* NaHF2 (R-3m): DFT (r2SCAN) rms displacement along one axis at 0 K (Na) 0.069 Å, rms displacement along one axis at 0 K (H) 0.126 Å, rms displacement along one axis at 0 K (F) 0.074 Å
* BAs3N (P1): DFT (r2SCAN) density 3.68 g/cm³, cohesive energy 4.43 eV/atom
* ordered Sr4.5Ca0.5Si3 (I4/m): DFT (r2SCAN) bulk modulus 35 GPa
* NaLaMgWO6 (F-43m): DFT (r2SCAN) volume 12.0 Å³/atom; vs measured: NaLaMgWO6 (C2/m): volume = 12.05 Å³/atom (diffraction)
* V5Te4 (C2/m): DFT (r2SCAN) vibrational free energy (50 K) 30 meV/atom, vibrational free energy (100 K) 26 meV/atom, vibrational free energy (200 K) 7 meV/atom, vibrational free energy (298 K) -23 meV/atom, vibrational free energy (600 K) -158 meV/atom, vibrational free energy (1000 K) -396 meV/atom
* ZrAgZn10 (Pmmm): DFT (r2SCAN) unscreened plasma energy of free electrons 4.25 eV, least unscreened plasma energy over polarisations 3.69 eV, lowest plasmon 12.19 eV, sunlight absorbed by an opaque piece 40 %, daylight through a 10 nm film 15 %, width of hyperbolic range 0.00 eV
* Mn2PtSn (F-43m): DFT (r2SCAN) (remark: not the ground state) lowest optical phonon at the zone centre (negative if imaginary) -266.3 cm⁻¹
* Ga2(HPO3)3 (P63/m): DFT (r2SCAN) field gradient Vzz (Ga) 1.04 ×10²¹ V/m², field gradient's asymmetry (Ga) 0.00, quadrupole coupling size (Ga) 4.31 MHz, highest NQR line (Ga) 2.16 MHz, field gradient Vzz (H) 1.79 ×10²¹ V/m², field gradient's asymmetry (H) 0.01
* MnPdAuZn (I-4m2): DFT (r2SCAN) electrons per atom (filled shells, Mn 3d) 5.5, band centre from the Fermi level (filled shells, Mn 3d) -3.39 eV, electrons per atom (filled shells, Pd 4d) 9.5, band centre from the Fermi level (filled shells, Pd 4d) -3.14 eV, electrons per atom (filled shells, Au 5d) 9.7, band centre from the Fermi level (filled shells, Au 5d) -5.26 eV
* ordered Hf0.875Zr0.125O2 (P1): DFT (r2SCAN) band gap's slope at 300 K (by vibrations at a fixed lattice) -0.71 meV/K, band gap's zero point shift (by vibrations at a fixed lattice) -532 meV, band gap's shift at 300 K (by vibrations at a fixed lattice) -643 meV
* Mg3In2Se6 (R3): r2SCAN+rVV10 (remark: without LO-TO splitting) top optical phonon 335 cm-1
* BaIr2Co (R3m): MACE-MPA-0 (machine-learned potential) lowest optical phonon at the zone centre (negative if imaginary) 42.44 cm⁻¹
* CsInP2S7 (C2): r2SCAN+rVV10 shifted to the HSE06 gap refractive index at long wavelengths 2.22, electronic permittivity 4.91, refractive index at 589 nm 2.32, birefringence at long wavelengths 0.094, birefringence at 589 nm 0.126, Abbe number 15
* CaWO4 (I41/a), interstitial hydrogen: r2SCAN with HSE06 band edges (remark: further charges may be stable) transition level above valence band (+1/-1) 4.18 eV, transition level below conduction band (+1/-1) 1.50 eV
* Ba12Ag6N (R-3): DFT (r2SCAN) volume 43.2 Å³/atom
* KBa2CuB12Se2 (100) (C2221): DFT (r2SCAN) surface energy 0.42 J/m2